| compound | symmetry | system | theory | remark | result | measured |
|---|---|---|---|---|---|---|
| Sr3O2F | Cmcm | - | r²SCAN | - | strontium 4d density of states at the Fermi energy per eV per strontium atom 0.15; oxygen 2p density of states at the Fermi energy per eV per oxygen atom 0.022; fluorine 2p density of states at the Fermi energy per eV per fluorine atom 0.011 | - |
| hexagonal lanthanum(III) oxide | P-3m1 | -3% uniaxial strain along [11-20] | GGA-PBEsol | - | lowest zone-center optical phonon frequency (negative if imaginary) 102.2 cm^-1; mean clamped-ion dielectric constant 4.874; static refractive index n(0) averaged over directions 2.208 | unstrained La2O3 (P-3m1): electronic permittivity = 4 (refractive index squared), refractive index = 2.03 (at 589 nm, only one index listed) |
| PZT 40/60 | Pmm2 | - | HSE | - | high-frequency dielectric constant 5.42; real part of the refractive index 2.33; birefringence 0.050; below-bandgap Fresnel reflectance 0.159; electronic polarizability volume 48.8 Å³ per formula unit | PbZr0.4Ti0.6O3 (alloy, P4mm): refractive index = 2.5 (film, at 800 nm, ellipsometry) |
| orthorhombic CaMnO3(100)/cubic HfO2(110) | - | - | r²SCAN+rVV10 with HSE06 band edges | - | hole barrier from CaMnO3 into HfO2 -0.29 eV; electron barrier from HfO2 into CaMnO3 -3.82 eV | - |
| bcc indium metal | - | - | GGA-PBEsol | - | crystallographic density Dx 7.379 g/cm³; average distance from each atom to its closest neighbor 3.226 Å; lattice constant a 3.725 Å; avg. NN distance at the In site (8 neighbors) 3.226 Å | In (tetragonal, I4/mmm): density = 7.29 g/cm³ (calculated from X-ray cell) |
| YAg2Si2 | I4/mmm | - | r²SCAN | - | c-axis resistivity–mean free path product 21.07 10⁻¹⁶ Ω m² | - |
| NiSb2 | Pnnm | - | r²SCAN | - | ħω_p 4.82 eV; square root of the mean-square Fermi velocity 6.62 ×10⁵ m/s; ρλ 15.2 ×10⁻¹⁶ Ω m²; minimum unscreened plasma frequency 4.44 eV; plasma frequency along the direction where it is highest 5.32 eV; ρλ along the most favorable axis 13.1 ×10⁻¹⁶ Ω m² | - |
| La4Ir2Pt | I-42d | - | r²SCAN | - | DOS(EF) (with SOC) 0.22 per eV per atom; E_coh (SOC) 5.63 eV per atom | - |
| Ag2SiTe3 | P21/c | - | GGA-PBEsol | - | CBM effective mass 0.49 m0 | - |
| Y2WO6 | P2/c | electrons | r²SCAN+SOC | The electrons are so heavy that they may hop rather than move in bands, which the calculation assumes | maximum power factor per unit relaxation time (PF/τ) at room temperature 8.3 ×10¹⁰ W/(m K² s) | - |
| V19Te16 | Pm | - | r²SCAN+rVV10 | - | theoretical energy band gap 0.14 eV | - |
| non-crystalline Si0.53Al0.24B0.18Zr0.05O1.258N0.355 | - | - | r²SCAN | a learned potential made the glass | εs 6.098 | - |
| Nb5W3 | P4/mmm | - | r²SCAN | - | theoretical electronic band gap Eg with SOC included 0.00 eV | - |
| HoMnGe | Pnma | - | r²SCAN | - | elastic stiffness C44 71.7 GPa; elastic stiffness C55 35.1 GPa; elastic stiffness C66 79.0 GPa | - |
| RbK2Mg3H9 | R-3m | - | r²SCAN | - | magnitude of CQ(K) 0.987 MHz; position of the highest-frequency peak in the potassium NQR spectrum 0.493 MHz | - |
| La2ScGaO6 | P21/c | at 300 K | r²SCAN | - | third- to second-order force ratio F3/F2 in percent at classical thermal displacements 14; 100 × τ_4ph⁻¹/τ_total⁻¹ for heat-carrying modes 5; percent of lattice heat conduction due to interband phonon tunneling 10 | - |
| R-3m PdCoO2(01-15) on Fm-3m TaN(100) | - | - | r²SCAN+rVV10 | - | interfacial work of separation 3.02 J m⁻²; minimum interfacial distance 1.93 Å; contact potential difference Φ(PdCoO2) − Φ(TaN) 1.10 eV | - |
| non-crystalline Si0.9Mg0.1O1.478N0.281 | - | - | r²SCAN+rVV10 | a learned potential made the glass | specific heat capacity in the harmonic approximation at 100 K 0.242 J g⁻¹ K⁻¹; specific heat capacity in the harmonic approximation at 150 K 0.397 J g⁻¹ K⁻¹; specific heat capacity in the harmonic approximation at 200 K 0.530 J g⁻¹ K⁻¹; specific heat capacity in the harmonic approximation at 250 K 0.643 J g⁻¹ K⁻¹; specific heat capacity in the harmonic approximation at room temperature 0.737 J g⁻¹ K⁻¹; specific heat capacity in the harmonic approximation at 400 K 0.880 J g⁻¹ K⁻¹ | - |
| Mg3NF3 | Pm-3m | - | HSE | - | high-frequency dielectric constant 2.59; real part of the refractive index 1.61; birefringence 0.000; below-bandgap Fresnel reflectance 0.054; electronic polarizability volume 6.14 Å³ per formula unit | - |
| K2BeS2 | Ibam | - | r²SCAN shifted to the HSE06 gap | - | static refractive index n(0) 1.91; high-frequency dielectric constant 3.65; n at 589 nm 1.96; birefringence in the long-wavelength limit 0.048; birefringence at 589 nm 0.052; Abbe number Vd 24 | - |
| NaCa2Si3O8(OH) | P-1 | N on O's site, site 2i at 0.23 0.59 0.6 | r²SCAN with HSE06 band edges | - | zero-phonon energy for electron capture at a centre of charge 0 3.92 eV; Franck–Condon relaxation energy on electron trapping by the 0 charge state 1.43 eV; average phonon energy for electron capture in charge state 0 95 meV; lower bound on the HR factor for electron capture at charge 0 15.1; classical electron capture barrier for charge state 0 1.08 eV; emission peak energy for radiative electron capture in charge state 0 2.49 eV | - |
| MgTiN2 | R-3m | +3% biaxial strain in the (0001) plane | revM06 | - | theoretical energy band gap 3.19 eV | - |
| spinel CuV2S4(111) surface | - | outermost layer half a plane of V, subsurface Cu | r²SCAN | - | mean of the two principal surface stresses (tension positive) -0.4 N/m | - |
| MgLiVO4 | Cmcm | at 5 GPa | HSE | - | theoretical minimum direct band gap 5.355 eV | MgLiVO4 (Cmcm) at ambient pressure: band gap = 3.43 eV (powder, UV-Vis diffuse reflectance) |
| BiP5 | P21/m | hole carriers | r²SCAN+SOC | The undoped crystal's own electrons and holes change the coefficient by 10 μV/K or more up to 10²⁰ per cm³ at 300 K, up to 10²⁰ at 600 K and up to 10²⁰ at 900 K, and the second set's often at heavier doping and lower temperature too. Those values, of which some even have their sign reversed, hang on the overlap, and on giving electrons and holes the same relaxation time. r2SCAN can close a real gap. HSE06 gives these bands no gap | maximum power factor per unit relaxation time (PF/τ) at room temperature 3.2 ×10¹⁰ W/(m K² s); maximum power factor per unit relaxation time (PF/τ) at 600 K 8.8 ×10¹⁰ W/(m K² s); maximum power factor per unit relaxation time (PF/τ) at 900 K 15 ×10¹⁰ W/(m K² s) | - |
| Li10BaLa4Al4SiO20 | Cm | - | PBEsol, at the ground state's structure | - | estimated depth of the Ce³⁺ 5d level below the conduction band edge 0.90 eV | - |
| ordered Cr2Al0.5Ga0.5 | P4/nmm | - | HSE | - | electronic DOS in a window of about ±0.4 eV centered on the Fermi energy 0.472 states/eV per atom | - |
| Mn2IrGa | I-4m2 | - | r²SCAN with spin-orbit coupling in second variation | - | μ_orb of the most magnetic atom (r2SCAN) 0.038 Bohr magnetons | - |
| CaYPt4Sn2 | P-6m2 | (11-20) surface, 6.8 Å film | r²SCAN | doubtful | electronic DOS in a window of about ±0.2 eV centered on the Fermi energy 0.492 states/eV per atom | - |
| Ba2Cu4InGe3 | P-4m2 | - | r²SCAN | - | electric field gradient Vzz at Ba 3.45 ×10²¹ V/m²; electric field gradient asymmetry η at the barium nucleus 0.62; magnitude of CQ(Ba) 19.7 MHz; position of the highest-frequency peak in the barium NQR spectrum 10.5 MHz; electric field gradient Vzz at In -9.83 ×10²¹ V/m²; electric field gradient asymmetry η at the indium nucleus 0.00 | - |
| Ag2CuPdBr6 | P1 | - | HSE | - | theoretical energy band gap 1.41 eV | - |
| FePt2Zn | P4/mmm | +2.4% biaxial strain in the (001) plane, other dimensions held | BLYP | - | electronic DOS in a window of about ±0.2 eV centered on the Fermi energy 0.475 states/eV per atom; Fermi-surface average of vF 5.386 10⁵ m/s; electron spin polarization in an energy window around EF -47.92 %; highest spin magnetic moment among all atomic sites 3.072 Bohr magnetons | - |